Simulation summary

SCAN run on SnGe2 (P6222) finished: DOS within ~0.2 eV of E_F = 0.438 states/eV per atom
HISS run on Pd6AuZn2, (010) film, about 11 Å thick ({001} on the underlying tetragonal axes), with Cu for the outermost Pd finished: DOS within ~0.2 eV of E_F = 0.256 states/eV per atom
LDA (VWN) run on N2 Ta1 Ti2 W1 (No. 99) finished: DOS within ~0.2 eV of E_F = 0.898 states/eV per atom
r²SCAN+D3(BJ) run on Se4 Te3 (No. 12), at p = 4.5 GPa finished: DOS within ~0.2 eV of E_F = 0.232 states/eV per atom
vdW-DF-C09 run on Ir5 V1(100) surface (No. 65), 3.8 Å thick finished: DOS within ~0.2 eV of E_F = 1.589 states/eV per atom
SOGGA run on Al1 Mo1 Ni1 Ta1 (No. 216), +0.75% axial strain in the [001] direction finished: DOS within ~0.2 eV of E_F = 0.504 states/eV per atom, ⟨v_F⟩ = 2.377 10⁵ m/s, strain energy E_s = 0.431 meV per atom, longitudinal stress in uniaxial tension (+) or compression (−) = 1.342 GPa
r2SCAN run on Mo4 Nb2 V1 (No. 160) finished: DOS within ~0.2 eV of E_F = 0.895 states/eV per atom
BEEF-vdW run on V2Ru3Zn (P4/mmm), -1.6% uniaxial strain along [001] finished: DOS within ~0.2 eV of E_F = 0.744 states/eV per atom
PBEsol run on Al1 Co1 Y2(110) surface (No. 123), 9.6 Å thick finished: DOS within ~0.2 eV of E_F = 0.912 states/eV per atom, spin polarization near E_F = -0.04 %, highest spin magnetic moment among all atomic sites = 0.500 μ_B
r2SCAN run on Ge1 Ti1 W1 (No. 129) finished: DOS within ~0.2 eV of E_F = 0.633 states/eV per atom
r2SCAN run on Ni6GeSi2 (P-62m) finished: DOS within ~0.2 eV of E_F = 0.338 states/eV per atom
HSE06 run on Co2 Si2 Zr1 (No. 139), -1% axial strain in the [100] direction finished: DOS within ~0.2 eV of E_F = 0.285 states/eV per atom
r²SCAN+rVV10 run on MoPt3Pd3 (P63/m), (0001) surface, 11.2 Å film finished: DOS within ~0.2 eV of E_F = 0.778 states/eV per atom
GAM run on Nb4P5 (I4/m), +1% biaxial strain in the (001) plane finished: DOS within ~0.2 eV of E_F = 0.478 states/eV per atom
AM05 run on N3 Sc1 Ti2 (No. 71) finished: DOS within ~0.2 eV of E_F = 0.342 states/eV per atom
r2SCAN run on Cl6 Cs1 Ta1 Tl1 (No. 156), (0001) plane strained biaxially by -1.5% finished: DOS within ~0.2 eV of E_F = 1.066 states/eV per atom, strain energy E_s = 2.140 meV per atom, direction-averaged in-plane stress σ_ip (positive for tension) = -0.700 GPa
HSE06 run on Al5 Si1(10-10) surface (No. 189), 4.2 Å thick (remark: doubtful) finished: DOS within ~0.2 eV of E_F = 0.434 states/eV per atom
MS-PBEl run on Mo2 Pt1 Se2 Te4 (No. 187) finished: DOS within ~0.2 eV of E_F = 0.357 states/eV per atom
OFR2 run on Mo3 Nb2 Zr1 (No. 123), lattice fixed to that of TiNb₂Mo₃ finished: DOS within ~0.2 eV of E_F = 0.943 states/eV per atom
optB88-vdW run on C1 Hf1 N2 Nb2 (No. 71), lattice fixed to that of HfZr₂CN₂ finished: DOS within ~0.2 eV of E_F = 0.421 states/eV per atom
HSE06 run on B2 IrAl (Pm-3m), +3% uniaxial strain along [110] (remark: doubtful) finished: DOS within ~0.2 eV of E_F = 0.173 states/eV per atom
PBEsol run on copper dialuminide (No. 71) finished: DOS within ~0.2 eV of E_F = 0.339 states/eV per atom, ⟨v_F⟩ = 10.81 10⁵ m/s, shear modulus (VRH average) = 34.32 GPa, isotropic Young's modulus in the Voigt–Reuss–Hill (VRH) scheme = 92.89 GPa, Poisson's ratio from the Hill-averaged bulk and shear moduli = 0.353, polycrystalline longitudinal sound velocity = 5.767 km s⁻¹ [experiment: CuAl2 (I4/mcm): shear modulus = 41.4 GPa (4.2 K, ultrasonic pulse-echo), Poisson's ratio = 0.34 (4.2 K, ultrasonic pulse-echo); CuAl2 (theta phase, I4/mcm): Young's modulus = 109.9 GPa (4.2 K, pulse-echo-overlap ultrasound)]
r2SCAN run on AgGaTe2 (R3m), on the lattice of AgInTe2 finished: DOS within ~0.2 eV of E_F = 0.220 states/eV per atom, ⟨v_F⟩ = 2.965 10⁵ m/s
MS-B86bl run on ordered LaP₀.₈As₀.₂ (No. 71) finished: DOS within ~0.2 eV of E_F = 0.050 states/eV per atom
PBEsol run on Cs1 Fe1 Sb1 (No. 129), at p = 2 GPa finished: DOS within ~0.2 eV of E_F = 1.039 states/eV per atom, highest spin magnetic moment among all atomic sites = 2.036 μ_B
r²SCAN+SOC run on CrAs2 (C2/m), +4.5% uniaxial strain along [001] finished: DOS within ~0.2 eV of E_F = 0.272 states/eV per atom, strain energy E_s = 20.35 meV per atom, longitudinal stress in uniaxial tension (+) or compression (−) = 9.390 GPa
HSE06 run on L10 NiFe (P4/mmm), +1.5% uniaxial strain along [100] finished: DOS within ~0.2 eV of E_F = 0.274 states/eV per atom, spin polarization near E_F = -19.69 %, highest spin magnetic moment among all atomic sites = 3.425 μ_B, strain energy E_s = 2.327 meV per atom, longitudinal stress in uniaxial tension (+) or compression (−) = 3.970 GPa [experiment: unstrained NiFe (alloy, Fm-3m): ordered moment = 2.6 μB (for Fe, neutron diffuse scattering)]
PBEsol run on rhodium metal, (110) plane strained biaxially by +2% finished: DOS within ~0.2 eV of E_F = 1.378 states/eV per atom, ⟨v_F⟩ = 5.807 10⁵ m/s, strain energy E_s = 20.33 meV per atom, direction-averaged in-plane stress σ_ip (positive for tension) = 11.49 GPa
LDA run on V2Cr2Al5 (Immm), -1% biaxial strain in the (001) plane finished: DOS within ~0.2 eV of E_F = 1.039 states/eV per atom, highest spin magnetic moment among all atomic sites = 0.000 μ_B
r2SCAN run on niobium-germanium (No. 221) finished: DOS within ~0.2 eV of E_F = 1.037 states/eV per atom, ⟨v_F⟩ = 3.425 10⁵ m/s, free-carrier plasma energy averaged over all directions = 5.125 eV, directionally averaged resistivity–mean free path product = 9.492 10⁻¹⁶ Ω m² [experiment: Nb3Ge (Pm-3n): plasma energy = 4 eV (by far-infrared transmission, on a film)]
PBEsol+SOC run on Ag1 Ge2 Pt1 Sr1 (No. 119) finished: DOS within ~0.2 eV of E_F = 0.486 states/eV per atom
r²SCAN-L run on Co2 Ta1 Ti5 (No. 115) finished: DOS within ~0.2 eV of E_F = 1.359 states/eV per atom